How well do first-principles methods describe CuTlSe2 (I-42d)?

Entropy at 300 K. Calculations give 172.6 J/(K mol CuTlSe2) with PET-OMAD-S (machine-learned potential) and 171.5 J/(K mol CuTlSe2) with DFT (PBEsol). In the lab it is 176.1 J/(mol K) (standard entropy, 298 K, EMF) and 180 J/(mol K) (standard entropy, at 298 K, by electromotive force measurements).

Volume. Calculations give 26.15 Å³/atom with rev-vdW-DF2, 24.76 Å³/atom with HSEsol, 25.16 Å³/atom with DFT (PBEsol), 26.71 Å³/atom with DFT (PBE), 26.66 Å³/atom with PBE+U, 26.59 Å³/atom with SevenNet-0 (machine-learned potential), 25.76 Å³/atom with revTPSS, 26.61 Å³/atom with optB88-vdW, 26.59 Å³/atom with MACE-MPA-0 (machine-learned potential), 25.77 Å³/atom with hybrid DFT (HSE06), 29.73 Å³/atom with vdW-DF2, 24.25 Å³/atom with DFT-LDA, 25.7 Å³/atom with DFT (r2SCAN) and 25.68 Å³/atom with PBE0. Experiment gives 24.81 Å³/atom (diffraction).

Lattice constant c. Calculations give 11.78 Å with DFT (PBEsol), 11.88 Å with PBE0, 11.62 Å with DFT-LDA, 11.85 Å with DFT (r2SCAN), 11.81 Å with r²SCAN0, 11.94 Å with r²SCAN-L, 11.77 Å with r²SCAN+D3, 12.46 Å with vdW-DF2, 12.02 Å with DFT (PBE), 11.91 Å with hybrid DFT (HSE06), 11.87 Å with revTPSS, 12.07 Å with rVV10, 11.81 Å with AM05 and 11.79 Å with r²SCAN+D4. In the lab it is 11.65 Å (chalcopyrite, 298 K, low-temperature form), 11.6 Å (chalcopyrite, 298 K) and 11.623 Å (diffraction).

Lattice constant a. Calculations give 6.001 Å with rVV10, 5.778 Å with DFT-LDA, 5.877 Å with PBE+D3, 5.883 Å with hybrid DFT (HSE06), 5.88 Å with PBE0, 5.963 Å with DFT (PBE), 5.786 Å with HSE06+D3, 6.011 Å with LAK, 5.864 Å with r²SCANh, 5.891 Å with DFT (r2SCAN), 5.93 Å with r²SCAN-L, 6.049 Å with RPBE, 5.911 Å with optB86b-vdW and 5.846 Å with DFT (PBEsol). Measurements give 5.844 Å (chalcopyrite, 298 K, low-temperature form).

Density. Calculations give 6.88 g/cm³ with DFT (r2SCAN), 7 g/cm³ with r²SCAN+rVV10, 6.615 g/cm³ with DFT (PBE) and 7.024 g/cm³ with DFT (PBEsol). In the lab it is 7.11 g/cm³ (chalcopyrite, L.T.) and 7.08 g/cm³ (chalcopyrite).

Formation energy. Calculations give -0.342 eV/atom with B3LYP, -0.193 eV/atom with rev-vdW-DF2, -0.303 eV/atom with DFT (r2SCAN), -0.323 eV/atom with HSE06, corrected for spin-orbit coupling, -0.207 eV/atom with DFT (PBEsol), -0.272 eV/atom with HSE06+D3, -0.192 eV/atom with DFT-LDA, -0.336 eV/atom with PBE0, -0.28 eV/atom with r²SCAN+rVV10, -0.269 eV/atom with r²SCAN-L, -0.232 eV/atom with DFT (PBE), -0.233 eV/atom with PET-OMat-S (machine-learned potential), -0.168 eV/atom with vdW-DF-cx and -0.328 eV/atom with hybrid DFT (HSE06). Experiment gives -98 kJ/mol, or -0.254 eV per atom (formation enthalpy, at 298 K, by electromotive force measurements).